First-principles data

crystal, space group, method, remark, formation energy [eV per atom], observed
mercury thorium molybdenum selenide HgThMoSe₆, "P4̄, no. 81", r2SCAN+rVV10, -, -0.56, -
Ca-Ag-Au-Al compound CaAg₂Au₄Al, "R3̄m, no. 166", DFT (r2SCAN), -, -0.35, -
Heusler SnTiNi₂, -, LAK, -, -0.28, "formation enthalpy -187 kJ/mol, or -0.485 eV/atom (298 K, direct reaction calorimetry)"
Mg2Cd3Se2Te3, Imm2, SCAN+rVV10, doubtful: it includes the strain energy of another functional's geometry, -0.75, -
CuCa₂O₂F₂, "I4/mmm, no. 139", SevenNet-l3i5 (machine-learned potential), -, -2.60, -
Ti3VC2Si2, Pm, r2SCAN+D3(BJ), -, -0.78, -
TaVSn, Imma, LAK, -, 0.17, -
Be2Ge2AsP3, C2, r2SCANh, -, -0.32, -
barium plutonium chloride BaPuCl₆, "R3̄, no. 148", r2SCAN+rVV10, -, -2.42, -
magnesium gold indium sulfide Mg₂AuInS₄, "I4̄2m, no. 121", DFT-PBEsol, -, -0.85, -
Bi₄As₃Te, "Pm, no. 6", r2SCAN+rVV10, -, -0.03, -
Cd₂RbBO₃Cl₂, "R32, no. 155", DFT-PBEsol, -, -1.70, -
ordered W₀.₇₅Mo₀.₂₅C, "P6₃/mmc, no. 194", DFT (r2SCAN), -, -0.03, -
ScNiRuAl, F-43m, DFT (r2SCAN), -, -0.67, -
zirconium oxide Zr₂O, "P3̄m1, no. 164", hybrid DFT (HSE06), -, -1.84, -
magnesium lanthanum nickel germanide MgLaNi₂Ge₂, "P3̄m1, no. 164", hybrid DFT (HSE06), doubtful: it includes the strain energy of another functional's geometry, -0.64, -
zirconium vanadium carbide ZrVC₂, "P6₃/mmc, no. 194", DFT (LDA), doubtful: it includes the strain energy of another functional's geometry, -0.68, -
Ti-Fe-Au compound Ti₅Fe₄Au, "P4/mmm, no. 123", DFT-PBEsol, -, -0.45, -
Rh-In compound RhIn₂, "P4/mmm, no. 123", DFT (r2SCAN), -, -0.42, -
Ta3TiV2Cu2, Pmm2, DFT-PBEsol, -, 0.09, -
TaWGeSi₃, "Cm, no. 8", PET-OMAD-S (machine-learned potential), -, -0.38, -
tungsten beryllium boride W₃BeB₃, "Cmcm, no. 63", DFT (r2SCAN), -, -0.36, -
Na2UO4, P2/m, r2SCAN+rVV10, -, -2.80, "Na2UO4 (β): formation enthalpy -1884.6 kJ/mol (298.15 K, solution calorimetry)"
NiN₂S₂, "C2/m, no. 12", r2SCAN+rVV10, -, -0.20, -